Computed values

crystal; space group; functional; estimated energy of Ce³⁺'s lowest 4f-5d absorption [eV]
BaY2SiO3N2; Fmmm; PBEsol ΔSCF, scaled to measurement; 2.22